Computed values

According to PET-OMAD-S (machine-learned potential), La2Zr2O7 (C2/m) has a wavenumber of the lowest-lying optical phonon at the Brillouin zone centre (negative if imaginary) of 81.52 cm⁻¹, an isotropically averaged linear thermal expansion coefficient (TEC) at room temperature of 6.682 ppm/K, a thermodynamic Grüneisen parameter γth at room temperature of 0.987, a Cp at room temperature of 227.3 J/(mol K) and an entropy at 298.15 K of 267.0 J/(mol K). In experiments on La2Zr2O7 (Fd-3m), the linear thermal expansion coefficient is 9.1 10⁻⁶/K (293 to 1273 K).
According to PBEsol, orthorhombic Hf2ZrTiO8 (Imm2, no. 44) has a wavenumber of the lowest-lying optical phonon at the Brillouin zone centre (negative if imaginary) of 50.45 cm⁻¹, an isotropically averaged linear thermal expansion coefficient (TEC) at room temperature of 4.713 ppm/K, a thermodynamic Grüneisen parameter γth at room temperature of 1.153, a Cp at room temperature of 231.8 J/(mol K) and an entropy at 298.15 K of 234.8 J/(mol K).
At the PET-OMAD-S (machine-learned potential) level, HfPdSi (C2/m) shows a wavenumber of the lowest-lying optical phonon at the Brillouin zone centre (negative if imaginary) of 106.8 cm⁻¹, an isotropically averaged linear thermal expansion coefficient (TEC) at room temperature of 9.582 ppm/K, a thermodynamic Grüneisen parameter γth at room temperature of 2.026, a Cp at room temperature of 69.39 J/(mol K) and an entropy at 298.15 K of 93.60 J/(mol K).
According to PET-OMAD-S (machine-learned potential), tetragonal PtAl4 (I4/mmm, no. 139) has a wavenumber of the lowest-lying optical phonon at the Brillouin zone centre (negative if imaginary) of 75.63 cm⁻¹, an isotropically averaged linear thermal expansion coefficient (TEC) at room temperature of 19.61 ppm/K, a basal-plane linear expansion coefficient α⊥ at room temperature of 16.24 ppm/K, a linear thermal expansivity along c at room temperature of 26.35 ppm/K, a thermodynamic Grüneisen parameter γth at room temperature of 2.396 and a Cp at room temperature of 119.45 J/(mol K).
At the PBEsol level, tetragonal Au2In (I4/mmm, no. 139) shows a wavenumber of the lowest-lying optical phonon at the Brillouin zone centre (negative if imaginary) of 84.01 cm⁻¹, an isotropically averaged linear thermal expansion coefficient (TEC) at room temperature of 19.63 ppm/K, a basal-plane linear expansion coefficient α⊥ at room temperature of 20.62 ppm/K, a linear thermal expansivity along c at room temperature of 17.66 ppm/K, a thermodynamic Grüneisen parameter γth at room temperature of 2.871 and a Cp at room temperature of 78.06 J/(mol K).
At the r²SCAN level, magnesite (MgCO3) (R-3c) (at 15 GPa) shows a wavenumber of the lowest-lying optical phonon at the Brillouin zone centre (negative if imaginary) of 236.0 cm⁻¹, an isotropically averaged linear thermal expansion coefficient (TEC) at room temperature of 5.886 ppm/K, a thermodynamic Grüneisen parameter γth at room temperature of 1.161, a Cp at room temperature of 70.10 J/(mol K) and an entropy at 298.15 K of 53.60 J/(mol K). Experiment gives MgCO3 (R-3c) at ambient pressure a heat capacity of 75.5 J/(mol K) (298.15 K, evaluated table of thermochemical data). Experiment gives MgCO3 (calcite, R-3c) at ambient pressure a linear thermal expansion coefficient of 11 10⁻⁶/K (single value for anisotropic crystal). Experiment gives MgCO3 (magnesite, R-3c) at ambient pressure a Grüneisen parameter of 1.4 (macroscopic thermodynamic value) and a standard entropy of 65.7 J/(mol K) (298.15 K).
According to PET-OMAD-S (machine-learned potential), cubic Rh2CuGe (Fm-3m, no. 225) has a wavenumber of the lowest-lying optical phonon at the Brillouin zone centre (negative if imaginary) of 176.9 cm⁻¹, an isotropically averaged linear thermal expansion coefficient (TEC) at room temperature of 11.27 ppm/K, a thermodynamic Grüneisen parameter γth at room temperature of 2.313, a Cp at room temperature of 96.28 J/(mol K) and an entropy at 298.15 K of 130.16 J/(mol K).
According to PBEsol, tetragonal In2GaSb3 (I-4m2, no. 119) has a wavenumber of the lowest-lying optical phonon at the Brillouin zone centre (negative if imaginary) of 34.90 cm⁻¹, an isotropically averaged linear thermal expansion coefficient (TEC) at room temperature of 5.605 ppm/K, a thermodynamic Grüneisen parameter γth at room temperature of 0.620, a Cp at room temperature of 144.96 J/(mol K) and an entropy at 298.15 K of 256.38 J/(mol K).
At the r²SCAN level, TiPtAl2 (P4/mmm) shows a wavenumber of the lowest-lying optical phonon at the Brillouin zone centre (negative if imaginary) of 139.5 cm⁻¹, an isotropically averaged linear thermal expansion coefficient (TEC) at room temperature of 10.39 ppm/K, a thermodynamic Grüneisen parameter γth at room temperature of 2.007, a Cp at room temperature of 92.72 J/(mol K) and an entropy at 298.15 K of 113.20 J/(mol K).
According to r²SCAN, trigonal GaAlAsN (P3m1, no. 156) has a wavenumber of the lowest-lying optical phonon at the Brillouin zone centre (negative if imaginary) of 82.47 cm⁻¹, an isotropically averaged linear thermal expansion coefficient (TEC) at room temperature of 8.351 ppm/K, a basal-plane linear expansion coefficient α⊥ at room temperature of 11.51 ppm/K, a linear thermal expansivity along c at room temperature of 2.043 ppm/K, a thermodynamic Grüneisen parameter γth at room temperature of 1.200 and a Cp at room temperature of 83.84 J/(mol K).
According to PBEsol, cubic MgLu3O (Pm-3m, no. 221) has a wavenumber of the lowest-lying optical phonon at the Brillouin zone centre (negative if imaginary) of 98.74 cm⁻¹, an isotropically averaged linear thermal expansion coefficient (TEC) at room temperature of 12.28 ppm/K, a thermodynamic Grüneisen parameter γth at room temperature of 1.552, a Cp at room temperature of 120.10 J/(mol K) and an entropy at 298.15 K of 179.40 J/(mol K).
At the PET-OMAD-S (machine-learned potential) level, tetragonal Mg2Cd3Se5 (I-4m2, no. 119) shows a wavenumber of the lowest-lying optical phonon at the Brillouin zone centre (negative if imaginary) of 32.74 cm⁻¹, an isotropically averaged linear thermal expansion coefficient (TEC) at room temperature of 4.274 ppm/K, a thermodynamic Grüneisen parameter γth at room temperature of 0.438, a Cp at room temperature of 237.3 J/(mol K) and an entropy at 298.15 K of 407.3 J/(mol K).
According to PET-OMAD-S (machine-learned potential), orthorhombic PbSi5C6 (Pmm2, no. 25) has a wavenumber of the lowest-lying optical phonon at the Brillouin zone centre (negative if imaginary) of 107.0 cm⁻¹, an isotropically averaged linear thermal expansion coefficient (TEC) at room temperature of 2.837 ppm/K, a thermodynamic Grüneisen parameter γth at room temperature of 0.747, a Cp at room temperature of 180.4 J/(mol K) and an entropy at 298.15 K of 142.8 J/(mol K).
According to r²SCAN, orthorhombic Be4CdSSe4 (Imm2, no. 44) has a wavenumber of the lowest-lying optical phonon at the Brillouin zone centre (negative if imaginary) of 64.14 cm⁻¹, an isotropically averaged linear thermal expansion coefficient (TEC) at room temperature of 6.876 ppm/K, a thermodynamic Grüneisen parameter γth at room temperature of 0.843, a Cp at room temperature of 207.6 J/(mol K) and an entropy at 298.15 K of 246.5 J/(mol K).
At the PET-OMAD-S (machine-learned potential) level, orthorhombic germanium (Ge) (Cmcm, no. 63) shows a wavenumber of the lowest-lying optical phonon at the Brillouin zone centre (negative if imaginary) of 29.34 cm⁻¹, an isotropically averaged linear thermal expansion coefficient (TEC) at room temperature of 9.134 ppm/K, a thermodynamic Grüneisen parameter γth at room temperature of 0.936, a Cp at room temperature of 23.45 J/(mol K) and an entropy at 298.15 K of 34.75 J/(mol K). When Ge (Fd-3m) is measured, the linear thermal expansion coefficient is 5.8 10⁻⁶/K (300 K) and the Grüneisen parameter is 0.72 (at normal volume (V/V0 = 1)). When Ge (cubic, Fd-3m) is measured, the standard entropy is 31.09 J/(mol K) (298.15 K). When Ge (diamond cubic, Fd-3m) is measured, the heat capacity is 23.3 J/(mol K) (300 K).
At the PBEsol level, cubic RhAsS (P2_13, no. 198) shows a wavenumber of the lowest-lying optical phonon at the Brillouin zone centre (negative if imaginary) of 142.1 cm⁻¹, an isotropically averaged linear thermal expansion coefficient (TEC) at room temperature of 6.442 ppm/K, a thermodynamic Grüneisen parameter γth at room temperature of 1.413, a Cp at room temperature of 66.21 J/(mol K) and an entropy at 298.15 K of 70.23 J/(mol K).